Calculated properties

Within rMS-RPBEl, Y6NbSe12 in R-3, No. 148 is found to have a density of states within about 0.4 eV of the Fermi level of 0.487 states/eV per atom.
Within r²SCAN+rVV10, Sc2C(01-11)/hexagonal CdS(10-10) (remark: this method failed a lab check: work of separation) is found to have a work of separation of 1.64 J/m².
Within DFT (r2SCAN), ZrNi12Al3 in P4/mmm, No. 123 is found to have a states at the Fermi level of 0.57 per eV per atom.
Within DFT (r2SCAN), LiSrEuPoO6 in Pc, No. 7 is found to have an energy above hull of 48 meV/atom, a cohesive energy of 4.59 eV/atom, a density of 6.92 g/cm³ and a formation energy with spin-orbit coupling of -2.050 eV/atom.
Mg4Ag2Au in R-3m, No. 166 was studied in DFT (r2SCAN), where its wavelength (dip in reflectance) equals 470 nm and its reflectance (dip in reflectance) equals 72 %.
Within r²SCAN+U, rhombohedral LaCrO3 is found to have a specific heat at 300 K of 0.416 J/(g K).
PbTiTeO6 in P-6c2, No. 188 was studied in MACE-MPA-0 (machine-learned potential), where its formation energy equals -1.95 eV/atom.
Within DD-r²SCANH, MgZn5S4Se2 in P3m1 (at 3 GPa) is found to have a calculated band gap of 3.37 eV.
NaNi4H8 in C2/m, No. 12 was studied in DFT (r2SCAN), where its mass that the first step gives off as H2 equals 0.38 %.
Within DFT (r2SCAN), NbCuGeSi in P4/nmm is found to have a colour CIELAB (L*) of 78, a colour CIELAB (a*) of 1, a colour CIELAB (b*) of 0.00 and a colour CIELAB (C*) of 1.
Within r²SCAN+rVV10, Ga4TeSe3 in P63mc, No. 186 (at 300 K) is found to have a frequency below which heat is carried in 100 nm grains (50%) of 61 cm-1 and a frequency below which heat is carried in 100 nm grains (90%) of 100 cm-1.
Within r²SCAN with HSE06 band edges, Ba at the Sr position (Ba(Sr)) in beta-SrNH is found to have an emission width at 300 K (electron capture at charge +1) of 0.48 eV.
Ruddlesden-Popper Sr2SnO4 in I4/mmm, No. 139 (-3% uniaxial strain along [110]) was studied in optB86b-vdW, where its calculated band gap equals 3.03 eV. When unstrained Sr2SnO4 (Cmce) is measured, the optical gap is 4.6 eV (roughly, at an unstated temperature, by optical absorption).
LiSrSb in Pnma, No. 62 (at 600 K) was studied in r²SCAN+rVV10, where its cubic forces at classical thermal displacements percent of harmonic equals 26, its four phonon percent of heat carrying phonons scattering equals 28 and its tunnelling percent of conductivity equals 10.
Pm-3m Ni3Ge(111) on P63/mmc BN(0001) was studied in r²SCAN+rVV10 (remark: this method failed a lab check: work of separation), where its work of separation equals 0.51 J/m².
Within DFT (r2SCAN), Ba2AgZn4Si3 in P-4m2 is found to have a mean interband ε2 from 800 to 2500 nm of 22.
Within r²SCAN+rVV10, P63/mmc C(0001) on P63/mmc MoTe2(0001) is found to have a shortest distance across of 3.67 Å and an interface dipole of -0.32 eV.
Within AM05, Au4Zn2Al in I4/mmm, No. 139 (+0.8% biaxial strain in the (001) plane) (remark: doubtful: it relaxed to a cell whose proportions differ from the given one's by over 8%) is found to have a density of states within about 0.2 eV of the Fermi level of 0.293 states/eV per atom, an energy relative to the unstrained cell of 0.679 meV/atom and a mean in-plane stress, positive in tension of 0.752 GPa.
Within DFT (r2SCAN), Nb9Mn2Ge8 in Pnma, No. 62 is found to have a mean energy of a set of vacancies of 1.17 eV.
Fm-3m DyH2(110) on Ia-3 Gd2O3(110) was studied in r²SCAN+rVV10 (remark: this method failed a lab check: work of separation), where its work of separation equals 2.47 J/m².
Within DFT (PBEsol), MgCdSi2P4 in I-4, No. 82 (-1.2% biaxial strain in the (001) plane) (remark: without LO-TO splitting) is found to have a highest zone-center phonon frequency of 480 cm-1.
C16H17NO4 in P21 was studied in r²SCAN+rVV10, where its calculated least direct gap equals 3.59 eV.
Within DFT (r2SCAN), the (21-30) ZrN surface in P63/mmc, No. 194 is found to have a work function of 3.56 eV. In the lab, ZrN (Fm-3m) shows a work function of 3.9 eV.
Within DFT (r2SCAN), Ga at the P position (Ga(P)) (site 2 of 2) in orthorhombic CdP2 (1 in 16) is found to have a calculated widest gap near the Fermi level of 0.518 eV and a calculated gap between filled and empty levels of 0.518 eV. Experiment gives undoped CdP2 (phase not stated) a band gap of 1.93 eV (approximate).